formula	space group	case	method	remark	result	expt.
Al3U2C4	P6_3/mmc	-	r2SCAN meta-GGA	-	maximum spin moment within an atomic sphere 1.55 μ_B; total energy of the lowest non-AM ordering minus that of the lowest AM ordering -46 meV per magnetic atom	-
(111)-oriented CdNi surface	Fd-3m	-	RPBE	on the Ni side of (111), next to Ni	RPBE activation energy for CH4 dissociation from the gas phase 0.79 eV; transition-state energy ETS for dissociative adsorption of CH4 with the RPBE functional 0.79 eV	-
Sc4FeRh	C2/c	-	r2SCAN meta-GGA	-	heat of formation -0.3 eV/atom	-
beta-Si3N4	P63/m	Hf on Si's site next to a vacancy of Si	HSE06 hybrid DFT	Hf_Si–v_Si(0) can rearrange into a lower defect; the host may rearrange around Hf_Si–v_Si(0); Hf_Si–v_Si can rearrange into a lower defect; shallow levels aren't counted	max. stable charge state 0 e	-
Rh4RuNi	Pmmm	-	r2SCAN meta-GGA	-	magnetic moment 0.0 Bohr magnetons per atom	-
PbAgSeF	P4/nmm	-	r2SCAN meta-GGA	-	heat of formation -1.2 eV/atom	-
Ca3P6O6N8	P-3	-	r2SCAN meta-GGA	-	elastic constant C15 -3.2 GPa	-
Na2Mn2USe6	C2/m	-	r²SCAN+rVV10	-	size of the Mn NMR quadrupolar coupling CQ 7.73 MHz; Mn NQR frequency ν_NQR (highest line) 2.30 MHz	-
TaZr3Mg2N6	C2/m	-	r2SCAN meta-GGA	-	CIELAB lightness L* 70; CIE 1976 a* coordinate 17; b* (CIELAB color) 42; CIELAB chroma 45	-
elpasolite Cs2LiYCl6	Fm-3m	-	r²SCAN+rVV10	-	E(VB) − E(VB−1) 0.00 eV	-
δ′-SrSiO3	-	Al substituting for Si (Al(Si)), site 4e at 0.16 0.09 0.41	r²SCAN with HSE06 band edges	-	number of unpaired electrons in the +1 charge state 0.00; number of unpaired electrons in the 0 charge state 1; number of unpaired electrons in the -1 charge state 0.00	-
AgSc2La	P4mm	-	r2SCAN meta-GGA	-	shear modulus G 26.6 GPa; E 68.3 GPa; Poisson's coefficient ν 0.29; density ρ 5.40 g cm⁻³; bulk modulus B 52.8 GPa; universal anisotropic index 0.93	-
K7NbAs4	Pmn21	-	r²SCAN+rVV10	-	elastic constant C44 13.8 GPa; elastic constant C55 12.5 GPa; elastic constant C66 1.1 GPa	-
SnTl2Cl6	Fm-3m	free holes	r²SCAN+SOC	-	S (600 K, doping 1e+18 cm⁻³) 807 uV/K; S (600 K, doping 1e+19 cm⁻³) 609 uV/K; S (600 K, doping 1e+20 cm⁻³) 411 uV/K; S (600 K, doping 1e+21 cm⁻³) 214 uV/K	-
HfMn2Se6	C2/m	at 600 K	r²SCAN+rVV10	-	median group velocity vg of the heat carriers in the most thermally resistive direction 1.2 km/s; κ-weighted median phonon lifetime for transport along the least conductive direction 31 ps	-
CdKGeAs2	P-1	-	r²SCAN+rVV10	-	V/N 26 Å3/atom	volume 26.13 Å³/atom (173 K, diffraction)